Task: estimate the r²SCAN+rVV10 result for InNaK2P2 (space group #72).
Answer: one-dimensional r.m.s. amplitude of vibration of potassium atoms at 0 K 0.068 Å, one-dimensional r.m.s. amplitude of vibration of sodium atoms at 0 K 0.068 Å, one-dimensional r.m.s. amplitude of vibration of indium atoms at 0 K 0.041 Å and one-dimensional r.m.s. amplitude of vibration of phosphorus atoms at 0 K 0.056 Å

Q: What does r²SCAN give for Am4ZrO10 (space group R-3m)?
A: The calculated band gap is 0.00 eV.

Q: What does r²SCAN give for GdCuOSe (space group P4/nmm)?
A: The zz component of the Gd electric-field-gradient tensor in its principal axis system is 13.6 ×10²¹ V/m², the asymmetry parameter η of the Gd EFG tensor is 0.00, the abs(C_Q) for Gd is 417 MHz, the max. NQR freq. (Gd) is 209 MHz, the zz component of the Cu electric-field-gradient tensor in its principal axis system is -0.44 ×10²¹ V/m² and the asymmetry parameter η of the Cu EFG tensor is 0.00.

Task: estimate the r²SCAN+rVV10 result for La4GaTe2Se (space group P2/m).
Answer: mean imaginary dielectric constant ε₂ due to interband transitions at wavelengths of 800 to 2500 nm 17

Q: What does r²SCAN give for AgFeSrP (space group #129)?
A: The ħω_p is 2.50 eV, the rms electron group velocity at E_F is 3.87 ×10⁵ m/s, the ρ_0λ product is 36.7 ×10⁻¹⁶ Ω m², the smallest principal plasma frequency is 1.43 eV, the maximum plasma frequency is 2.88 eV and the product of resistivity and electron mean free path along the most favourable axis is 29.7 ×10⁻¹⁶ Ω m².

Q: What does r²SCAN+rVV10 give for Bi2La4PTe (space group #10)?
A: The absorptive part of the interband relative permittivity at 3 eV is 10 and the absorptive part of the interband relative permittivity at 5 eV is 8.8.

Q: What does vdW-DF give for Mn2HgS2Te (space group Imm2) (remark: not the ground state)?
A: The net magnetic moment μ is 1.66 μB/atom.

Q: What does r²SCAN give for Al4Ir2CoLa (space group #166)?
A: The Co–Al nearest-neighbor distance is 2.39 Å, the Ir–Al nearest-neighbor distance is 2.50 Å and the La–Al nearest-neighbor distance is 3.20 Å.

Q: What does r²SCAN+U give for LiBa4U3O12 (space group Im-3m) (remark: One compound that might be among its lowest competing phases, Ba17U11O42 (from the Materials Project, space group P-1, with 70 atoms in its primitive cell), went uncalculated, so the energy above the hull may be too low)?
A: The formation energy relative to the convex hull is 8 meV per atom.

Task: estimate the r²SCAN result for the TlAg2AsS4(010) surface (space group #23) (10.1 Å film).
Answer: E_vac − E_CBM 4.14 eV

Q: What does r²SCAN give for Ga3Ag3Mg10 (space group #189)?
A: The absorptive part of the interband relative permittivity at 3 eV is 6.8 and the absorptive part of the interband relative permittivity at 5 eV is 1.7.

Task: estimate the r²SCAN result for NiW4 (space group #87) (-3% biaxial strain in the (001) plane, other dimensions held).
Answer: mean nearest-neighbour distance 2.618 Å, shortest Ni nearest-neighbour distance 2.628 Å and longest Ni bond length in the first coordination shell 2.628 Å

Task: estimate the r²SCAN result for the 189Os Mössbauer spectrum of OsCaRaO6 (space group #149).
Answer: Os isomer shift relative to a ¹⁸⁹Ir source -2.79 mm/s

Q: What does r²SCAN give for Al5CuSe8 (space group #5)?
A: The slope of E_g(T) at T = 300 K is -0.57 meV/K, the energy gap shift due to zero-point motion is -127 meV, the E_g(300 K) − E_g(static lattice) is -241 meV, the ΔE_g (0 K → 300 K) is -114 meV and the mean ε_∞ is 5.90.

Q: What does r²SCAN with HSE06 band edges give for N on O's site in CaGeO3 (space group I41/a) (site 16f at 0.14 0.47 0.56) (remark: further charges may be stable)?
A: The emission FWHM at 300 K for electron capture in charge state 0 is 0.69 eV.

Task: estimate the HSE06 result for interstitial Ca in CaMg3(CO3)4 (space group R32) (remark: further charges may be stable).
Answer: (+/0) level relative to the valence band maximum 5.02 eV and (+/0) level's depth below the conduction band minimum 2.02 eV

Task: estimate the r²SCAN result for Ir3Pd3Ta2Mg4 (space group #123).
Answer: V/N 15.5 A^3/atom

Task: estimate the r²SCAN+rVV10 with HSE06 band edges result for Cm ScAl3N4(010) [wurtzite (11-20)] on P21/m ZrS3(001).
Answer: VBM of ScAl3N4 relative to ZrS3 0.66 eV and CBM of ScAl3N4 relative to ZrS3 3.74 eV

Task: estimate the r²SCAN with HSE06 band edges result for an erbium-for-calcium substitution (ErCa) in Zn3CaO4 (space group #8) (in the growth that favours it most).
Answer: formation energy at the VBM for charge state +1 -2.63 eV and formation energy at the VBM for charge state 0 0.35 eV

Task: estimate the HSE06 result for Hg3ZnBeTe5 (space group #6) (-3% biaxial strain in the (001) plane).
Answer: longest Hg bond length in the first coordination shell 2.800 Å and strain component in the direction normal to (001) 2.096 %

Q: What does r²SCAN give for SnNi4Ca2Sb3 (space group #115)?
A: The DOS at E_F with SOC is 0.51 per eV per atom.

Task: estimate the r²SCAN result for Ca2Rh5Si4 (space group Fmmm).
Answer: ħω_p 4.20 eV, rms electron group velocity at E_F 5.04 ×10⁵ m/s, ρ_0λ product 15.5 ×10⁻¹⁶ Ω m², smallest principal plasma frequency 2.39 eV, maximum plasma frequency 6.15 eV and product of resistivity and electron mean free path along the most favourable axis 8.09 ×10⁻¹⁶ Ω m²

Q: What does SevenNet-l3i5 (machine-learned potential) give for Rh2Ta (space group #63)?
A: The softest optical mode frequency at q = 0 (negative if unstable) is 43.63 cm-1.

Q: What does r²SCAN give for Al2PtBa (space group #166)?
A: The abs(C_Q) for Al is 13.9 MHz and the max. NQR freq. (Al) is 4.18 MHz.

Task: estimate the HSE06 result for a beryllium–phosphorus defect pair (BeGa–PN) in GaN (remark: Be_Ga–P_N(+5) can rearrange into a lower defect; Be_Ga–P_N(+5) has rearranged away from the named sites; Be_Ga–P_N(+5) may not be converged; Be_Ga–P_N can rearrange into a lower defect).
Answer: (5+/+) level relative to the valence band maximum 0.38 eV and (5+/+) level's depth below the conduction band minimum 2.82 eV

Q: What does r²SCAN+rVV10 give for ordered SrSe0.25S0.75 (space group #123) (at 300 K)?
A: The frequency at which the normalised accumulated lattice thermal conductivity for 100 nm crystallites reaches 50% is 82 cm-1 and the frequency at which the normalised accumulated lattice thermal conductivity for 100 nm crystallites reaches 90% is 139 cm-1.

Q: What does PBEsol give for GaAlO3 (space group #161)?
A: The V/N is 9.1 A^3/atom.

Task: estimate the r²SCAN+rVV10 result for PuRaBr6 (space group #148).
Answer: n-type DOS effective mass 5.6 m_e, effective conduction band density of states (300 K) 3.3e+20 per cm³, spacing of the two lowest conduction bands in the spin channel of the CBM 0.22 eV, separation between E_c↑ and E_c↓ 1.17 eV, valence-band hole effective mass 5.6 m_e and hole density-of-states effective mass 6.3 m_e

Q: What does r²SCAN give for Zn2Ag4MgCa (space group #166)?
A: The PDOS(E_F) of calcium 3d orbitals per eV per atom of Ca is 0.45, the PDOS(E_F) of silver 4d orbitals per eV per atom of Ag is 0.029 and the PDOS(E_F) of zinc 3d orbitals per eV per atom of Zn is 0.005.

Q: What does r²SCAN give for CuV9 (space group #65)?
A: The intensity reflection coefficient at 450 nm is 51 %, the intensity reflection coefficient at 550 nm is 53 %, the intensity reflection coefficient at 633 nm is 53 % and the intensity reflection coefficient at 650 nm is 54 %.

Q: What does r²SCAN+rVV10 give for amorphous Si70N30 at 2.607 g/cm³ (remark: a learned potential made the glass)?
A: The isochoric specific heat capacity from harmonic phonons at 500 K is 0.889 J g⁻¹ K⁻¹ and the isochoric specific heat capacity from harmonic phonons at 600 K is 0.930 J g⁻¹ K⁻¹.

Task: estimate the HSE06 + spin-orbit coupling result for SnLaBa2S5 (space group #36).
Answer: intrinsic conductivity per unit relaxation time (σ/τ) at T = 300 K 99 ×10¹⁸ per Ω m s, intrinsic conductivity per unit relaxation time (σ/τ) at T = 600 K 99 ×10¹⁸ per Ω m s and intrinsic conductivity per unit relaxation time (σ/τ) at T = 900 K 99 ×10¹⁸ per Ω m s